Formula  Space group  Theory  Mean atomic volume [Å³ per atom]  lab value
Ag5PSe4Cl2  Amm2  r2SCAN+rVV10  23.0  -
Ge  I41/amd  PBE  23.9  Ge (Fd-3m): volume = 22.64 Å³/atom (298 K, diffraction)
HfNbC$_{2}$  P-6m2, no. 187  r2SCAN  12.3  -
sodium tetrachloroiodate  I4/mcm, no. 140  r2SCAN  28.0  -
ScSeCl  P3m1  rev-vdW-DF2  24.7  -
NaYCdF$_{6}$  Imm2, no. 44  r2SCAN  13.1  -
Y$_{3}$ThP$_{4}$  I4/mmm, no. 139  r2SCAN  23.6  -
ThPtP  P-6m2, no. 187  r2SCAN  20.4  -
Ga$_{2}$CS  P6$_{3}$/mmc, no. 194  r2SCAN  13.1  -
Cu$_{2}$PtI$_{4}$  P-1, no. 2  HSE06+D3  27.8  -
ScIr$_{2}$BeB  I4mm, no. 107  r2SCAN  13.1  -
zincblende zinc sulfide  F-43m, no. 216  PBEsol  19.2  volume = 19.78 Å³/atom (diffraction)
rocksalt magnesium selenide  Fm-3m, no. 225  PET-MAD-S 1.6 (machine-learned potential)  20.5  -
NbMoCSi  P3m1, no. 156  PBEsol  13.0  -
HfZr$_{2}$N$_{3}$  I4/mmm, no. 139  PW91  12.1  -
(PI$_{3}$)(P$_{3}$I$_{5}$)(NH$_{3}$)$_{2}$  P1, no. 1  r2SCAN+D4  27.5  -